DFT results

Task: estimate the DFT-r2SCAN result for MoCo2NiSi5 (Cm) (+1% uniaxial strain along [001]).
Answer: volume per atom 13.2 Å3/atom

Q: What does HSE06+D3(BJ) give for C$_{50}$H$_{60}$N$_4$S$_2$ (P$\bar{1}$, no. 2) (under 4 GPa) (remark: doubtful: the cell isn't fully relaxed)?
A: The volume per atom is 7.5 Å3/atom.
In experiments on C50H60N4S2 (P-1) at ambient pressure, the volume is 9.71 Å³/atom (293 K, diffraction).

Q: What does DFT-r2SCAN give for KRaBP$_2$O$_8$ (Cc, no. 9)?
A: The volume per atom is 14.7 Å3/atom.

Q: What does DFT-r2SCAN give for ordered Mg$_{0.25}$Zn$_{0.75}$O (P6$_3$mc, no. 186)?
A: The volume per atom is 11.8 Å3/atom.

Q: What does DFT-HSE06 give for Ag$_3$O (P$\bar{3}$1m, no. 162)?
A: The volume per atom is 15.5 Å3/atom.
As measured, it has a volume of 15.16 Å³/atom (diffraction).

Q: What does DFT-r2SCAN give for Hf$_2$TcIn (Fm$\bar{3}$m, no. 225)?
A: The volume per atom is 19.2 Å3/atom.

Task: estimate the DFT-PBEsol result for In$_5$C$_3$As (P6$_3$mc, no. 186).
Answer: volume per atom 18.9 Å3/atom

Q: What does MACE-MPA-0 (machine-learned potential) give for triclinic CuWO4 (P-1) (remark: not the ground state)?
A: The volume per atom is 11.9 Å3/atom.
When it is measured, the volume is 11.10 Å³/atom (diffraction).

Q: What does AM05 give for VCrC (P3m1, no. 156)?
A: The volume per atom is 10.0 Å3/atom.

Task: estimate the DFT-PBEsol result for Pt$_3$AgIn$_6$ (P$\bar{3}$m1, no. 164).
Answer: volume per atom 20.2 Å3/atom

Task: estimate the DFT-r2SCAN result for ordered CdCu$_2$S$_{1.5}$Se$_{1.5}$ (P3m1, no. 156).
Answer: volume per atom 21.0 Å3/atom

Q: What does rVV10 give for WVS3Se (No. 156)?
A: The volume per atom is 18.9 Å3/atom.

Task: estimate the DFT-r2SCAN result for CsTaSb2O8 (C2/m).
Answer: volume per atom 19.5 Å3/atom

Task: estimate the r2SCAN+rVV10 result for C4H2Cl2N2S (P21/c).
Answer: volume per atom 14.1 Å3/atom
In the lab, it shows a volume of 14.52 Å³/atom (100 K, diffraction).

Q: What does optB88-vdW give for Cs$_2$Rb$_3$CuSb$_2$ (R3m, no. 160)?
A: The volume per atom is 40.1 Å3/atom.

Q: What does DFT-r2SCAN give for ZnAl$_2$GeN$_4$ (I$\bar{4}$2m, no. 121)?
A: The volume per atom is 10.9 Å3/atom.

Task: estimate the DFT-HSE06 result for barium hexafluorostannate (R$\bar{3}$m, no. 166).
Answer: volume per atom 15.5 Å3/atom

Q: What does DFT-r2SCAN give for Pt$_5$Ag$_6$ (C2/m, no. 12)?
A: The volume per atom is 16.2 Å3/atom.

Task: estimate the r2SCAN+U result for Sr2TaVO6 (I4/m).
Answer: volume per atom 12.4 Å3/atom

Task: estimate the MACE-MPA-0 (machine-learned potential) result for FeCo$_3$Al$_2$ (P4/mmm, no. 123) (under uniaxial strain of -0.5% in the [001] direction).
Answer: volume per atom 11.6 Å3/atom

Q: What does DFT-r2SCAN give for Ca$_2$H$_2$O$_2$ClBr (P3m1, no. 156)?
A: The volume per atom is 16.6 Å3/atom.

Q: What does DFT-r2SCAN give for Ni$_9$GaB$_8$ (Cmcm, no. 63)?
A: The volume per atom is 8.5 Å3/atom.

Q: What does DFT-r2SCAN give for RbMg$_4$Sb$_3$ (P4/mmm, no. 123)?
A: The volume per atom is 31.4 Å3/atom.

Q: What does vdW-DF give for BaLaZn$_2$Si$_2$ (P$\bar{3}$m1, no. 164)?
A: The volume per atom is 26.1 Å3/atom.